r2SCAN+U predicts that La$_2$MgCoO$_6$ in R$\bar{3}$ has an incompressibility of 167 GPa.

r2SCAN+U+rVV10 predicts that Cu5TaO6 in C2/m has an incompressibility of 137 GPa.

r²SCAN gives Ba$_2$Sr(BO$_3$)$_2$ in R$\bar{3}$m an incompressibility of 82 GPa.

LDA predicts that LaYO$_2$H$_2$ in P$\bar{4}$m2 (1/1 superlattice) has an incompressibility of 129 GPa.

r2SCAN+rVV10 gives AuSbTe in C2/c an incompressibility of 38 GPa.

r²SCAN predicts that LaYRu$_2$Zn in Imm2 has an incompressibility of 100 GPa.

SevenNet-0 (machine-learned potential) gives ordered SrS$_{0.8}$Se$_{0.2}$ in C2/m an incompressibility of 47 GPa.

rev-vdW-DF2 predicts that HgIn2Te4 in I-42m has an incompressibility of 28 GPa. When it is measured, the bulk modulus is 29.9 GPa (defect stannite, single crystal, 77 K, ultrasonic).

r²SCAN predicts that Sc$_5$Ga$_2$Sb$_2$ in Cmce has an incompressibility of 77 GPa.

r²SCAN gives Nb$_{12}$GaSn$_3$ in Pmmm an incompressibility of 171 GPa.

r²SCAN predicts that PdSn4 in P4/nbm has an incompressibility of 62 GPa. In experiments on PdSn4 (Ccce), the bulk modulus is 89 GPa (powder).

r2SCAN+rVV10 predicts that YSc2Te4 in C2/m has an incompressibility of 48 GPa.

r2SCAN+rVV10 predicts that Na$_3$TiSe$_3$ in C2/m has an incompressibility of 28 GPa.

r²SCAN predicts that Mn$_2$Fe$_3$Ge in P6$_3$/mmc has an incompressibility of 123 GPa.

r²SCAN gives γ-C2S in Pnma an incompressibility of 99 GPa. In experiments on Ca2SiO4 (P21/c), the bulk modulus is 103 GPa (powder).

r2SCAN+rVV10 gives Cs$_2$HgI$_2$F$_2$ in I4/mmm an incompressibility of 20 GPa.